Computed values

## silver iron fluoride (Ag4FeF8) (C2/m)
r²SCAN+U results
remark: metallic, and in good metals electrons carry most of the heat
Pugh's ratio B/G: 3.74
longitudinal acoustic velocity: 3.10 km/s
shear sound velocity: 1.37 km/s
average sound velocity: 1.55 km/s
θ_Debye: 181 K
minimum lattice thermal conductivity κ_min: 0.50 W/m·K

## F12Hf3ORb2 (R-3m), at a temperature of 600 K
r2SCAN meta-GGA results
phonon frequency below which 50% of the heat is carried for a grain size of 100 nm: 50 1/cm
phonon frequency below which 90% of the heat is carried for a grain size of 100 nm: 192 1/cm

## Ga2Te3 (I41md)
r²SCAN+SOC results
remark: The undoped crystal's own electrons and holes change the coefficient by 10 μV/K or more up to 10¹⁸ per cm³ at 900 K, and the second set's often at heavier doping and lower temperature too. Those values hang on the gap, and on giving electrons and holes the same relaxation time. r2SCAN usually makes a gap too narrow. HSE06 gives these bands a gap of 1.41 eV
undoped electrical conductivity over relaxation time along the a axis at 600 K: 0.00025 ×10¹⁸ per Ω m s
undoped electrical conductivity over relaxation time along the a axis at 900 K: 0.014 ×10¹⁸ per Ω m s
intrinsic c-axis conductivity normalised by the relaxation time τ at 600 K: 0.00016 ×10¹⁸ per Ω m s
intrinsic c-axis conductivity normalised by the relaxation time τ at 900 K: 0.0086 ×10¹⁸ per Ω m s

## intermetallic IrAl2 (Fm-3m)
r2SCAN meta-GGA results
volumetric mass density: 8.16 g/cm3
formation energy ΔEcp relative to the most competing phases: 103 meV per atom
cohesive energy (E_coh): 5.55 eV/atom
density of states at the Fermi level: 0.39 per eV per atom

## potassium vanadium oxide (K2V2O5) (Pbam)
r2SCAN meta-GGA results
heat of formation: -2.4 eV/atom

## CrZr2VN4 (R-3m)
r2SCAN meta-GGA results
shear modulus G: 168 GPa
Young's modulus of elasticity: 410 GPa

## bismuth magnesium nickel oxide (BiMgNi2O6) (R3)
r²SCAN+U results
C11: 265 GPa
C12: 143 GPa
C13: 105 GPa
C33: 232 GPa
C44: 61.8 GPa
C14: -1.5 GPa

## orthorhombic O5V2 (Pmmn)
r2SCAN meta-GGA results
remark: without LO-TO splitting
highest phonon wavenumber at q = 0 (without LO–TO splitting): 1055 1/cm
measured: highest zone-centre phonon = 996 cm⁻¹ (layered O5V2 (PDF 41-1426), powder, operando Raman spectroscopy)

## magnesium hafnium platinum antimonide (MgHfPt2Sb2) (I-42d)
r²SCAN+rVV10 results
net spin moment: 0.0 μ_B/atom

## yttrium iron phosphide (YFe4P2) (P4_2/mnm)
r2SCAN meta-GGA results
bulk modulus B0: 143 GPa

## inverse perovskite InNTi3, under biaxial strain of +1% in the (001) plane
HSE06 hybrid DFT results
E(ε) − E(0): -8.336 meV per atom
avg. in-plane stress (+ = tension): -2.073 GPa

## zinc aluminum boride (ZnAl2B28) (P1)
HSE06 hybrid DFT results
computed Eg: 1.3 eV

## amorphous 51.7Al2O3·20.7La2O3·27.6CaO
r²SCAN+rVV10 results
remark: a learned potential made the glass; this method failed its lab check; its conductivities tend to be low
Allen–Feldman κ at 100 K: 0.425 W/m·K
Allen–Feldman κ at 150 K: 0.605 W/m·K
Allen–Feldman κ at 200 K: 0.732 W/m·K
Allen–Feldman κ at 250 K: 0.821 W/m·K
Allen–Feldman κ at 400 K: 0.966 W/m·K
Allen–Feldman κ at 500 K: 1.01 W/m·K

## cesium potassium gold arsenide (Cs3KAu2As2) (Pm)
r²SCAN+D4 results
me*: 0.43 m0

## titanium platinum indium antimonide (Ti2Pt2InSb) (I-42d)
MACE-MPA-0 (machine-learned potential) results
bulk modulus B0: 125 GPa

## Cu2Ag (I4/mmm)
r2SCAN meta-GGA results
real part ε1 of the complex permittivity for 633 nm light: -13
dielectric loss factor ε″ at 633 nm wavelength: 6.2

## Ni2GeO4 (Fd-3m), -2% biaxial strain in the (001) plane
rigid-ion Morse (force field) results
cell volume per atom: 10 Å³ per atom

## HgS6Te2Zn7 (P3m1), under biaxial strain of +2% in the (0001) plane
TPSSh results
computed Eg: 0.9 eV

## HInO4Se (P-1), Mg on the In site, Wyckoff position 2i (0.31, 0.69, 0.49)
HSE06 hybrid DFT results
double donor level (2+/+) above Ev: 0.29 eV
double donor level (2+/+) below Ec: 4.88 eV
transition level (+/−) above Ev: 1.04 eV
transition level (+/−) below Ec: 4.12 eV

## Pbcn MgNb2O6(100) on Pbca HfO2(011)
r²SCAN+rVV10 with HSE06 band edges results
VBO (MgNb2O6 − HfO2): -0.52 eV
CBO (MgNb2O6 − HfO2): -1.34 eV

## Ag2AuPSe4 (I-4)
r²SCAN+rVV10 results
Ag 4d orbital occupancy per atom: 9.8
VBM-referenced center of mass of the occupied Ag 4d partial DOS: -3.66 eV
Au 5d orbital occupancy per atom: 9.7
VBM-referenced center of mass of the occupied Au 5d partial DOS: -3.40 eV
P 3p orbital occupancy per atom: 2.9
Se 4p orbital occupancy per atom: 4.6

## intermetallic Ti5AuIn2 (I4/mmm)
r2SCAN meta-GGA results
dNN(Ti–Au): 2.90 Å
dNN(Ti–Ti): 2.90 Å
dNN(In–In): 2.91 Å

## BrClFNp (R3m)
r²SCAN+rVV10 results
magnitude of e²qQ/h at the Cl site: 0.055 MHz
position of the highest-frequency peak in the chlorine NQR spectrum: 0.028 MHz
zz component of the F electric-field-gradient tensor in its principal axis system: -5.47 ×10²¹ V/m²
EFG asymmetry parameter η at the F site: 0.00

## B2CaF8 (R-3)
r²SCAN+rVV10 results
density-of-states mass of conduction electrons: 6.0 m0
electron effective density of states (Nc) at 300 K: 3.7e+20 per cm³
E_CB2 − E_CB1: 0.00 eV
hole effective mass mh*: 14 m0
hole density-of-states effective mass: 18 m0
effective density of states in the valence band at 300 K: 1.8e+21 per cm³